Zn4NiAuGa2 (P4/mmm) / r2SCAN meta-GGA / formation enthalpy -0.03 eV per atom
Ti2O3 (Cc) / r2SCAN+U / formation enthalpy -3.08 eV per atom [measured: Ti2O3 (R-3c): formation enthalpy = -1521 kJ/mol, or -3.153 eV/atom (298 K, Kubaschewski thermochemical tables)]
YMnC2 (Amm2) / r2SCAN meta-GGA / formation enthalpy -0.36 eV per atom
Sr2Mg5Ag4 (Immm) / r2SCAN meta-GGA / formation enthalpy -0.14 eV per atom
Li3ReH6 (Cmc21) / r2SCAN meta-GGA / formation enthalpy -0.33 eV per atom
Ba2Zn4SnSi3 (P4mm) / r2SCAN meta-GGA / formation enthalpy -0.36 eV per atom
Ba3Pd7In2 (R-3m) / r2SCAN meta-GGA / formation enthalpy -0.63 eV per atom
Er2AsO2 (I4/mmm) / SevenNet-l3i5 (machine-learned potential) / formation enthalpy -2.74 eV per atom
Nb6RhZn (I4/mmm) / r2SCAN meta-GGA / formation enthalpy -0.12 eV per atom
WNi8Ir2 (P-1) / r2SCAN meta-GGA / formation enthalpy -0.02 eV per atom
MgNbCuNi (F-43m) / HSE06 hybrid DFT (remark: doubtful: it includes the strain energy of another functional's geometry) / formation enthalpy -0.01 eV per atom
BiRh2Te2 (P6_3/mmc) / r2SCAN+rVV10 / formation enthalpy -0.33 eV per atom
La2Pd4AgGe3 (P-4m2) / r2SCAN meta-GGA / formation enthalpy -0.78 eV per atom
KTlBa2Br6 (R3) / SCAN (remark: doubtful: it includes the strain energy of another functional's geometry) / formation enthalpy -2.15 eV per atom
NaGaSeS (Cc) / r2SCAN+rVV10 / formation enthalpy -1.06 eV per atom
HfZrSi2O8 (P422) / r2SCAN meta-GGA / formation enthalpy -3.36 eV per atom